First-principles data

Formula & Symmetry & System & observed & Method & Remark & Result \\
\hline
Sn$_2$CuPd$_2$Ni$_3$ & Pm & on the lattice of Ni3Au2CuSn2 & - & DFT (PBEsol) & - & D(E) averaged from about 0.2 eV below to about 0.2 eV above E$_F$ 0.600 states/eV per atom \\
Co$_7$Ru & P$\bar{6}$m2 & - & - & r²SCAN+rVV10 & - & D(E) averaged from about 0.2 eV below to about 0.2 eV above E$_F$ 0.851 states/eV per atom; spin polarization around the Fermi energy -60.23 %; highest spin moment of any atom 1.930 Bohr magnetons \\
AlMo$_2$N & P6$_3$/mmc & - & - & HSE06 hybrid DFT & - & D(E) averaged from about 0.2 eV below to about 0.2 eV above E$_F$ 0.405 states/eV per atom \\
Ni$_3$RuLa$_4$ & Pmm2 & on the lattice of La4RuAu3 & - & HSE06 hybrid DFT & - & D(E) averaged from about 0.2 eV below to about 0.2 eV above E$_F$ 0.636 states/eV per atom \\
WGe$_2$ (tungsten digermanide) & I4/mmm & - & - & HISS+SOC & - & D(E) averaged from about 0.2 eV below to about 0.2 eV above E$_F$ 0.091 states/eV per atom \\
OsB & I41md & - & - & BEEF-vdW & - & D(E) averaged from about 0.2 eV below to about 0.2 eV above E$_F$ 0.564 states/eV per atom; mean magnitude of the group velocity on the Fermi surface 3.703 10⁵ m/s; direction-averaged Drude plasma frequency 4.910 eV; in-plane Drude plasma frequency 5.072 eV; intraband plasma frequency ω$_p$ (E ∥ c) 4.567 eV; product of resistivity and electron mean free path, averaged over directions 9.341 10⁻¹⁶ Ω m² \\
CoTi & P4/mmm & on the lattice of TiIr & - & r²SCAN-L & - & D(E) averaged from about 0.2 eV below to about 0.2 eV above E$_F$ 0.903 states/eV per atom; mean magnitude of the group velocity on the Fermi surface 3.315 10⁵ m/s; spin polarization around the Fermi energy 42.33 %; highest spin moment of any atom 1.301 Bohr magnetons \\
Sn$_2$Nb & I4/mcm & - & - & DFT (PBEsol) & - & D(E) averaged from about 0.2 eV below to about 0.2 eV above E$_F$ 0.623 states/eV per atom; structural energy difference relative to the Fddd form 37.85 meV atom⁻¹ \\
CuCrNb$_2$ & Fm$\bar{3}$m & - & - & vdW-DF-C09 & - & D(E) averaged from about 0.2 eV below to about 0.2 eV above E$_F$ 0.856 states/eV per atom \\
Ag$_4$TiSc & P4/mmm & on the lattice of ScTiCu4 & - & DFT-LDA & - & D(E) averaged from about 0.2 eV below to about 0.2 eV above E$_F$ 0.480 states/eV per atom; spin polarization around the Fermi energy 6.14 %; highest spin moment of any atom 0.224 Bohr magnetons \\
simple cubic silicon & - & +1.5% biaxial strain in the (001) plane & - & GFN1-xTB (tight binding) & - & D(E) averaged from about 0.2 eV below to about 0.2 eV above E$_F$ 0.643 states/eV per atom; mean magnitude of the group velocity on the Fermi surface 8.002 10⁵ m/s; strain energy 5.497 meV atom⁻¹; average in-plane stress (σ$_{xx}$ + σ$_{yy}$)/2 (tensile > 0) 3.402 GPa \\
rock-salt hafnium mononitride & - & -0.8% uniaxial strain along [111] & HfN (Fm-3m): plasma energy 8.01 eV (film, 295 K, Drude-Lorentz fit to published optical spectra), plasma energy 7.3 eV (film, 295 K, Drude-Lorentz fit to published optical spectra), plasma energy 8.09 eV (film, 295 K, Drude-Lorentz fit to published optical spectra) & r2SCAN meta-GGA & - & D(E) averaged from about 0.2 eV below to about 0.2 eV above E$_F$ 0.294 states/eV per atom; mean magnitude of the group velocity on the Fermi surface 11.14 10⁵ m/s; direction-averaged Drude plasma frequency 9.326 eV; in-plane Drude plasma frequency 9.345 eV; intraband plasma frequency ω$_p$ (E ∥ c) 9.287 eV; product of resistivity and electron mean free path, averaged over directions 6.592 10⁻¹⁶ Ω m² \\
SnAgLu & P6$_3$mc & on the lattice of ScAgSn & - & r²SCAN+SOC & - & D(E) averaged from about 0.2 eV below to about 0.2 eV above E$_F$ 0.140 states/eV per atom \\
Ru$_2$MoW & I4/mmm & - & - & HSE06 hybrid DFT & - & D(E) averaged from about 0.2 eV below to about 0.2 eV above E$_F$ 0.844 states/eV per atom; mean magnitude of the group velocity on the Fermi surface 6.540 10⁵ m/s \\
Ge3Pb2C3 & P-6m2 & - & - & rev-vdW-DF2 & - & D(E) averaged from about 0.2 eV below to about 0.2 eV above E$_F$ 0.445 states/eV per atom \\
AlTi$_2$O & P6$_3$/mmc & - & - & r²SCAN+rVV10 & - & D(E) averaged from about 0.2 eV below to about 0.2 eV above E$_F$ 0.620 states/eV per atom \\
NbCr6Mo & P4/mmm & +3.38% shear strain between [100] and [001] & - & r2SCAN meta-GGA & - & D(E) averaged from about 0.2 eV below to about 0.2 eV above E$_F$ 0.506 states/eV per atom; strain energy 4.148 meV atom⁻¹; shear stress τ 3.002 GPa \\
AlNb$_2$W & P4/mmm & - & - & r²SCAN+SOC & - & D(E) averaged from about 0.2 eV below to about 0.2 eV above E$_F$ 0.652 states/eV per atom; mean magnitude of the group velocity on the Fermi surface 3.052 10⁵ m/s \\
PtPd3Ag2 & P21/m & (001) surface, 8.4 Å film & - & DFT (PBEsol) & - & D(E) averaged from about 0.2 eV below to about 0.2 eV above E$_F$ 1.141 states/eV per atom \\
Ta$_2$ZrWGe$_2$ & I4mm & on the lattice of HfZrTa2Ge2 & - & r2SCAN meta-GGA & - & D(E) averaged from about 0.2 eV below to about 0.2 eV above E$_F$ 0.572 states/eV per atom \\
CrNi6As & P4/mmm & on the lattice of CrNi6Sb & - & MVS & doubtful: the cells may be in different spin or electronic states, so their differences needn't come from the stated change & D(E) averaged from about 0.2 eV below to about 0.2 eV above E$_F$ 0.922 states/eV per atom; spin polarization around the Fermi energy -7.65 % \\
GeSbS & C2/m & - & - & HSE06 hybrid DFT & - & D(E) averaged from about 0.2 eV below to about 0.2 eV above E$_F$ 0.093 states/eV per atom \\
IrSr$_2$(110) slab & Fm$\bar{3}$m & 10.1 Å film & - & HSE06 hybrid DFT & - & D(E) averaged from about 0.2 eV below to about 0.2 eV above E$_F$ 0.761 states/eV per atom \\
Sc$_4$SeTe$_2$ & R$\bar{3}$m & - & - & r2SCAN meta-GGA & - & D(E) averaged from about 0.2 eV below to about 0.2 eV above E$_F$ 0.982 states/eV per atom \\